Calculated properties

formula  symmetry  system  experiment  functional  calculated optical bandgap [eV]
orthorhombic CsCuZrS₃  Cmcm, #63  r2SCAN-optimized structure  band gap 1.42 eV (diffuse reflectance)  r2SCAN with independent particles and HSE06's gap, where absorption reaches 1 per μm  1.55